First-principles data

Task: estimate the r2SCAN+U+rVV10 and HSE06 result for MoSeCl3 (space group C2/c).
Answer: vibrational frequency with the highest IR intensity 331 1/cm, band strength A of the most intense IR absorption 184 km/mol, total intensity of the IR-active modes 633 km/mol and highest LO frequency of the IR-active modes 358 1/cm

Q: What does r2SCAN+U and HSE06 give for CoZnCa₄Si₄O₁₄ (space group #81)?
A: The highest LO frequency of the IR-active modes is 1091 1/cm.

Q: What does HSE give for ThPbK₂Te₄ (space group #10)?
A: The calculated band gap is 1.8 eV.

Q: What does r²SCAN give for GaCu₃Y₄ (space group #25)?
A: The enthalpy of formation is -0.3 eV atom⁻¹.

Q: What does r²SCAN give for Y3Ga11 (space group Immm)?
A: The plasma frequency is 4.57 eV, the root-mean-square Fermi velocity is 8.29 ×10⁵ m/s, the ρ0λ product is 20.7 ×10⁻¹⁶ Ω m², the minimum plasma frequency is 4.36 eV, the largest principal plasma frequency is 4.70 eV and the ρ × λ (best axis) is 19.9 ×10⁻¹⁶ Ω m².

Task: estimate the r2SCAN+U+rVV10 result for Mn₃F₈ (space group #9).
Answer: B/G 1.85, longitudinal wave speed cL 3.74 km/s, transverse acoustic velocity 2.09 km/s, average acoustic velocity 2.33 km/s, θD 294 K and glass limit of κ_lat 0.79 W/m-K

Task: estimate the r²SCAN result for Ca₅Ba₆ (space group #71).
Answer: plasma frequency 1.31 eV, root-mean-square Fermi velocity 2.39 ×10⁵ m/s, ρ0λ product 74.2 ×10⁻¹⁶ Ω m², minimum plasma frequency 1.12 eV, largest principal plasma frequency 1.55 eV and ρ × λ (best axis) 54.8 ×10⁻¹⁶ Ω m²

Q: What does r²SCAN give for AlZn₃La₃ (space group #12)?
A: The volume is 25 Å3/atom.

Task: estimate the r²SCAN result for Cu₃K₂As₄O₁₂ (space group #12).
Answer: calculated band gap 1.5 eV

Q: What does r2SCAN+rVV10 give for the (11-20) surface of Er6MnBi2 (space group P-62m) (ending in Er over 2 Er)?
A: The work function φ is 3.1 eV.

Task: estimate the r2SCAN+rVV10 with HSE06 band edges result for GeSe on PbI2 (remark: this method failed a lab check: barrier for holes).
Answer: valence band step from GeSe to PbI₂ -1.807 eV

Task: estimate the GGA-PBEsol result for L12 Pt₃Cr.
Answer: volume 14 Å3/atom
As measured, it has a volume of 14.52 Å³/atom (diffraction).